K3Y(BO3)2 (P-3m1) by DFT (r2SCAN) => V/N 15.0 Å3/atom
intermetallic Mo$_2$WAl (No. 225) by PET-OMAD-S (machine-learned potential) => V/N 15.2 Å3/atom
intermetallic NbRu$_2$Zn (No. 123) by DFT (r2SCAN) => V/N 14.4 Å3/atom
Y$_8$Si$_5$C (No. 82), biaxial ε$_∥$ = +2.4%, (001) plane by rMS-RPBEl => V/N 24.6 Å3/atom
barium gallium nitride BaGaN (No. 129) by DFT (r2SCAN) => V/N 22.1 Å3/atom
SrCu$_2$GeS$_3$Se (No. 1) by DFT (r2SCAN) => V/N 21.9 Å3/atom
calcium magnesium molybdenum oxide Ca$_3$MgMo$_4$O$_{16}$ (No. 5) by PET-MAD-S 1.6 (machine-learned potential) => V/N 12.2 Å3/atom
Mg$_3$Se$_2$S (No. 36) by hybrid DFT (HSE06) => V/N 25.1 Å3/atom
Sm4EuNi3C (Pmmn) by DFT (r2SCAN) => V/N 23.7 Å3/atom
scandium palladium silicide Sc$_3$PdSi$_3$ (No. 12) by DFT (r2SCAN) => V/N 17.5 Å3/atom
Rh2CuZn (Cm) by DFT (r2SCAN) => V/N 13.2 Å3/atom
Sc10O6Se9 (P-1) by r²SCAN+rVV10 => V/N 17.8 Å3/atom
Pu2F5 (Ibam) by DFT (r2SCAN) => V/N 13.6 Å3/atom
Mg2Sn2P3Sb (C2) by r²SCAN0+SOC => V/N 26.7 Å3/atom
Al$_4$N$_3$P (No. 6), biaxial ε$_∥$ = +3%, (001) plane by DFT (PBEsol) => V/N 13.0 Å3/atom
iridium palladium germanide IrPd$_2$Ge$_4$ (No. 2) by DFT (PBEsol) (remark: doubtful: it relaxed to a cell whose proportions differ from the given one's by over 8%) => V/N 16.2 Å3/atom
intermetallic W$_3$Nb (No. 25) by r²SCAN+rVV10+SOC => V/N 16.5 Å3/atom
potassium indium chloride K$_2$InCl$_5$ (No. 5) by CAM-B3LYP+SOC => V/N 35.9 Å3/atom
LaScAg$_2$Cd$_2$P$_4$ (No. 156), (1+1) SL by BEEF-vdW => V/N 21.5 Å3/atom
neodymium rhenium carbide Nd$_2$ReC$_2$ (No. 62) by DFT (r2SCAN) => V/N 18.3 Å3/atom
lead titanium tin oxide Pb$_5$Ti$_6$SnO$_{18}$ (No. 99) by r²SCAN+rVV10 => V/N 12.8 Å3/atom
Na6MgO4 (P63mc) by DFT (r2SCAN) => V/N 13.1 Å3/atom
C15H12N4S (P-1) by r²SCAN+rVV10 => V/N 10.4 Å3/atom
intermetallic Sc$_5$Mg$_2$Co$_2$ (No. 64) by DFT (r2SCAN) => V/N 20.9 Å3/atom
intermetallic Ag$_2$Cu$_3$CoSn$_2$ (No. 6), at 2 GPa by PET-OMat-S (machine-learned potential) => V/N 15.5 Å3/atom
Cs$_2$RbKCd$_4$Sb$_4$ (No. 12), at 2 GPa by PET-OMat-S (machine-learned potential) => V/N 36.2 Å3/atom
VNb$_2$CN$_2$ (No. 139) by DFT (PBEsol) => V/N 10.1 Å3/atom
intermetallic NbVW (No. 129) by vdW-DF2 => V/N 16.8 Å3/atom
CoCuAl (I4mm), at 8 GPa by DFT (r2SCAN) => V/N 11.1 Å3/atom
C$_6$H$_2$F$_4$O$_2$ (No. 14), at 1 GPa by rVV10 => V/N 9.9 Å3/atom
Sr$_2$OI$_2$ (No. 72), biaxial ε$_∥$ = -1%, (100) plane by DFT (PBEsol) => V/N 30.6 Å3/atom [experimental value: unstrained Sr2OI2 (Ibam): volume = 31.09 Å³/atom (173 K, diffraction)]
YCrPoO$_6$ (No. 163) by DFT (r2SCAN) => V/N 12.9 Å3/atom